Calculated properties

compound  space group  case  method  result  measured
CrVO4-type VPO4  Cmcm, No. 63  -  DFT-PBE  magnetic moment 0.00 μB per atom  -
CsCu12Se12  Fmmm  -  r²SCAN+rVV10  ratio of the second-greatest to the greatest of the three principal plasma energies 1  -
Ba2ZnN2  I4/mmm, No. 139  -  DFT-r2SCAN  density 5.43 g/cm³; energy above competing phases -71 meV/atom; cohesive energy 3.64 eV/atom  -
AgScZrSe4  Imma, No. 74  -  DFT-PBE  density 5.18 g/cm³; energy above competing phases 2 meV/atom; cohesive energy 4.55 eV/atom  -
CsAgO2  Cmcm, No. 63  -  DD-r²SCANH with spin-orbit coupling  theoretical band gap 3.87 eV  -
Ge5Si  Imm2, No. 44  -  DFT-HSE06  volume 22.4 Å³ per atom  -
LiRaBr3  R-3c, No. 167  -  r²SCAN+rVV10  magnetic moment 0.00 μB per atom  -
ZrMn2P2  I4/mmm  double counting: fixed, kelvin: 600  PBEsol+DMFT at 600 K with a fixed double counting, paramagnetic  paramagnet's gap by DMFT 0.0 eV; mass enhancement by DMFT 2.1; electronic heat capacity coefficient γ by DMFT, per formula unit 39.6 mJ/(mol K²); paramagnet's largest lasting local moment along one axis by DMFT 1.0 μB; largest instantaneous local moment along one axis by DMFT 2.14 μB  -
LiCu5Al3  P-62m, No. 189  -  DFT-r2SCAN  formation energy -0.16 eV per atom  -
TmPt4Hg  F-43m, No. 216  -  DFT-r2SCAN  density 17.80 g/cm³; energy above competing phases -1 meV/atom; states at Fermi level 0.32 per eV per atom  -
NaNCO  R3m, No. 160  -  PBE0  theoretical smallest direct gap 6.833 eV  -
BaTa2O3(AsO4)2  R-3m, No. 166  -  DFT-r2SCAN  density 5.51 g/cm³; energy above competing phases -1 meV/atom; cohesive energy 5.87 eV/atom  -
GaAs  -  -  GW (G0W0 from PBE)  theoretical smallest direct gap 0.990 eV  band gap 1.37 eV (surface-barrier photoresponse)
LiCoGa2  Fm-3m, No. 225  -  DFT-PBE  density 6.72 g/cm³; cohesive energy 3.26 eV/atom; states at Fermi level 0.54 per eV per atom  -
KCaF3  Pnma, No. 62  -  DFT-PBE  magnetic moment 0.00 μB per atom  -
2H-SiC  P63mc, No. 186  under biaxial strain of +4.5% in the (10-10) plane, other dimensions fixed  Tersoff (force field)  energy relative to the unstrained cell 68.67 meV/atom; mean in-plane stress, positive in tension 21.46 GPa  -
VTaB2  P-6m2  -  MACE-MPA-0 (machine-learned potential)  bulk modulus 167 GPa  -
GaAl2P2As  P3m1, No. 156  -  DFT-PBEsol  lowest optical phonon at the zone centre (negative if imaginary) 66.49 cm⁻¹; mean lattice thermal conductivity at 300 K 38.95 W/(m K); lattice thermal conductivity across the c axis at 300 K 43.67 W/(m K); lattice thermal conductivity along the c axis at 300 K 29.52 W/(m K); mean lattice thermal conductivity at 300 K with a single isotope of each element 39.50 W/(m K)  -
OsGa2  Fddd, No. 70  (111) surface  r²SCAN+rVV10  surface energy 2.05 J/m²  -
Ba2ZrTiO6  P4/mmm, No. 123  under biaxial strain of +3% in the (100) plane, other dimensions fixed  DFT-PBE  mean distance to the nearest neighbour 2.240 Å; shortest distance from Ti to its first shell of neighbours 2.029 Å; longest distance from Ti to its first shell of neighbours 2.142 Å  -
K3Au3P2  R-3m, No. 166  temperature: 600, doping: 19  a relaxation time of 10 fs in r²SCAN  peak power factor with electrons at 600 K for 10 fs 49.2 μW/(cm K²); peak power factor with holes at 600 K for 10 fs 50.9 μW/(cm K²)  -
Mo2Br3Cl3  Amm2, No. 38  -  r²SCAN+U+rVV10  volume 27.9 Å³ per atom  -
LiFeO2  P4/mmm, No. 123  -  r²SCAN+U  volume 8.6 Å³ per atom  -
CsSnIBr2  P4/mbm, No. 127  -  DFT-r2SCAN  density 4.32 g/cm³; energy above competing phases 2 meV/atom; cohesive energy 2.83 eV/atom  -